DFT results

At the r2SCAN level, monoclinic intermetallic Ba8PdSn2 (C2/m) shows a mean Bader charge (Ba) of 0.82 e, a mean Bader charge (Pd) of -2.19 e and a mean Bader charge (Sn) of -2.20 e.
According to r2SCAN with HSE06 band edges, Sb on Te's site in TeSeO4 (Cc) (in the growth that favours it most) (remark: further charges may be stable) has a formation energy with Fermi level in mid gap of 0.30 eV.
At the r2SCAN level, Ti5S4 (I4/m) shows a plasma energy (a) of 2.4 eV and a plasma energy (c) of 2.2 eV.
At the r2SCAN level, rhombohedral lanthanum chromium selenide LaCr4Se8 (R-3m) (remark: metallic, and in good metals electrons carry most of the heat) shows a bulk over shear modulus of 2.06, a longitudinal sound speed of 3.96 km/s, a transverse sound speed of 2.15 km/s, a mean sound speed of 2.40 km/s, a Debye temperature of 246 K and a minimum lattice thermal conductivity of 0.54 W/(m K).
According to TASK, tetragonal Co1 Ge2 Mo1 Ni1 Pd1 (P4mm) (1 + 1 superlattice) has a computed band gap of 0.00 eV.
According to HSE06, hexagonal intermetallic Na2LiBi (P6_3/mmc) has a computed least direct gap of 0.53 eV and a computed band gap with spin-orbit coupling of 0.00 eV.
According to r2SCAN with HSE06 band edges, O_i in tetragonal lanthanum molybdenum oxide La2MoO6 (I4_1/acd) has a transition level above valence band (+2/+1) of 0.90 eV, a transition level below conduction band (+2/+1) of 3.10 eV, a transition level above valence band (+1/0) of 0.96 eV, a transition level below conduction band (+1/0) of 3.04 eV, a transition level above valence band (0/-2) of 2.19 eV and a transition level below conduction band (0/-2) of 1.81 eV.
At the r2SCAN level, triclinic strontium ruthenium oxide Sr11Ru10O33 (P-1) shows an electron effective mass of 3.70 electron masses.
At the HISS level, a sheet of monoclinic Ag1 Br1 Cl1 (Cm) (3 layers) shows a density of states within about 0.2 eV of the Fermi level of 0.673 states/eV per atom.
According to r2SCAN+U, monoclinic lithium iron silicate (P2_1/c) has a density of 3.22 g/cm³ and an energy above competing phases of -23 meV/atom.
According to r2SCAN, Ir and Nb on each other's sites in Nb3Ir (Pm-3n) (charge: 0) has an energy to exchange two nearby atoms of 1.66 eV.
At the r2SCAN+rVV10 level, tetragonal strontium calcium bismuth nitride Sr2CaBiN (P4/mmm) shows a field gradient Vzz (N) of 0.67 ×10²¹ V/m², a field gradient's asymmetry (N) of 0.00, a quadrupole coupling size (N) of 0.329 MHz and a highest NQR line (N) of 0.247 MHz.
At the r2SCAN level, trigonal strontium calcium arsenide SrCa2As2 (P-3m1) (+2.4% biaxial strain in the (0001) plane) shows a strain normal to the (0001) plane of -2.852 %.
At the HSEsol level, TaNbCu3Al3 (P4mm) (+3% biaxial strain in the (001) plane) shows a density of states within about 0.2 eV of the Fermi level of 0.374 states/eV per atom, an energy relative to the unstrained cell of 17.40 meV/atom and a mean in-plane stress, positive in tension of 5.782 GPa.
At the r2SCAN+rVV10 level, monoclinic rubidium sodium silver phosphide RbNaAgP (P2_1/m) shows a mean Bader basin volume (Rb) of 29.2 Å³, a mean Bader basin volume (Na) of 11.4 Å³, a mean Bader basin volume (Ag) of 28.1 Å³ and a mean Bader basin volume (P) of 40.3 Å³.
At the r2SCAN + SOC level, tetragonal Be1 Ge1 Sb2 (I-42d) shows a r2SCAN gap with the coupling of 0.00 eV.
At the r2SCAN level, Tl2Hg3F8 (C2/m) shows an energy above hull of 55 meV/atom, a cohesive energy of 2.64 eV/atom, a density of 7.41 g/cm³ and a formation energy with spin-orbit coupling of -1.623 eV/atom.
At the r2SCAN level, the (100) surface of Co2NbGa (Fm-3m) (ending in half a plane of Co over NbGa) shows a moment within spheres of topmost atoms (Co) of 1.04 μB.
According to r2SCAN, tetragonal intermetallic HfPd3 (I4/mmm) has a formation energy of -0.81 eV per atom. As measured, HfPd3 (P63/mmc) has a formation enthalpy of -354 kJ/mol, or -0.917 eV per atom.
At the r2SCAN+rVV10 level, amorphous Ge14Sb18Se17Te51 (remark: a learned potential made the glass; this method failed its lab check; its conductivities tend to be low) shows a Allen-Feldman thermal conductivity at 300 K of 0.135 W/(m K) and a thermal diffusivity at 300 K of 0.114 mm²/s.
According to mTASK, orthorhombic intermetallic Sr6IrRh (Amm2) has a density of states within about 0.4 eV of the Fermi level of 0.527 states/eV per atom.
According to r2SCAN+rVV10, monoclinic As1 La6 P2 S3 (C2/m) has a bulk modulus of 81 GPa.
According to r2SCAN, MgRh4B4 (P42/nmc) has a mean interband ε2 from 800 to 2500 nm of 29.
At the r2SCAN+U level, triclinic C1 Ce3 I5 (P-1) shows a magnetic moment of 0.00 μB per atom.